Simulation summary

Crystal	Space group	System	Functional	Remark	Result	experiment
Cu	-	biaxial ε∥ = -0.75%, (001) plane	GFN1-xTB (tight binding)	-	volume 13.9 Å³/atom	unstrained Cu (Fm-3m): volume = 11.50 Å³/atom (diffraction)
ZrSiC2	P3m1, no. 156	biaxial ε∥ = -3%, (0001) plane	DFT (PBEsol)	-	shear modulus (Hill average) 33.01 GPa; Young's modulus (Hill average) 93.43 GPa; elastic constant C11 310.5 GPa; elastic constant C12 98.76 GPa; elastic constant C13 134.7 GPa	-
Cs2SnI6	Fm-3m	-	r2SCAN meta-GGA	-	energy of formation -1.08 eV/atom	-
WGeSi	Fdd2, no. 43	-	PW91	doubtful: it includes the strain energy of another functional's geometry	energy of formation 0.11 eV/atom	-